Calculated properties

compound & symmetry & case & expt. & theory & remark & result \\
\hline
Tl₂Ni₃S₂ & R3̄m & - & - & PET-OMat, quasi-harmonic to first order (on a structure that the potential relaxed and DFT didn't) & - & average linear thermal expansion coefficient at room temperature (machine-learning potential) 27.5 ppm/°C; axial thermal expansivity along a at room temperature using a machine-learned force field 13.0 ppm/°C; linear thermal expansivity parallel to b at room temperature (machine-learned force field) 13.0 ppm/°C; axial thermal expansivity (1/c)(dc/dT) at room temperature from an ML potential 56.4 ppm/°C \\
Sn₃SeS₂ & P2₁/c & - & - & r2SCAN & - & mean atomic volume 26.5 Å^3/atom \\
AlKGe & P4/nmm & - & - & r2SCAN & - & net magnetic moment μ 0.00 μB/atom \\
B2 CuY & - & (111) surface & - & r2SCAN & - & E_vac − E_F 2.91 eV \\
zinc-blende ZnSe & F-43m & - & electron mass = 0.17 m_e & PBEsol & - & CBM effective mass 0.09 m_0 \\
RhMg₂Sr₂ & P4/nmm & - & - & r2SCAN & - & solar absorptance α_s (flat surface) 35 %; −ε_1/ε_2 at 633 nm 0.75; reflectance (633 nm) 61 %; light transmittance τ_v of a layer of thickness 10 nm under daylight illumination 48 %; polarization-dependent reflectance difference (633 nm) 11 points; average interband ε_2 from 800 to 2500 nm 27.4 \\
Co2Sn3Te3 & R-3 & - & - & HSE06 & - & computed minimum direct band gap 0.86 eV \\
BeB₂O₄ & Cc & nonmagnetic calculation & - & r2SCAN & - & formation energy from the elements -2.65 eV atom⁻¹ \\
Al₂RhNi & P4/mmm & - & - & PET-OMAD-S (machine-learned potential) & - & C44 112.4 GPa; Poisson's ratio (Voigt–Reuss–Hill average) 0.316; polycrystalline longitudinal sound velocity 6.122 km s⁻¹; polycrystalline transverse sound velocity 3.173 km s⁻¹; Debye temperature Θ_D from the average sound velocity 456.1 K \\
Al3Cu & Pm-3m & - & - & PBEsol & - & bulk modulus B_0 101 GPa \\
CaMgO₂ & R3̄m & neutral interstitial O (Oᵢ), 28-atom supercell, referenced to the pure elements & - & PBE & doubtful: it includes the strain energy of another functional's geometry & formation energy E_f 1.94 eV \\
K₂ICl & P4/mmm & - & - & PET-OMAD-S (machine-learned potential) & - & enthalpy of mixing ΔH_mix from the Fm3̄m end members KCl and KI 46.83 meV/atom \\